Measured properties

When C10H14MnN8O2 (P-1, 35 atoms per cell, 123 K, diffraction) is measured, the unit cell volume is 366.5 Å³, or 10.47 Å³ per atom.
Researchers measured SiC (6H polytype, P63mc, 12 atoms per cell, single crystal, 300 K, single-crystal XRD) and found that its unit cell volume is 124.3 Å³, or 10.36 Å³ per atom.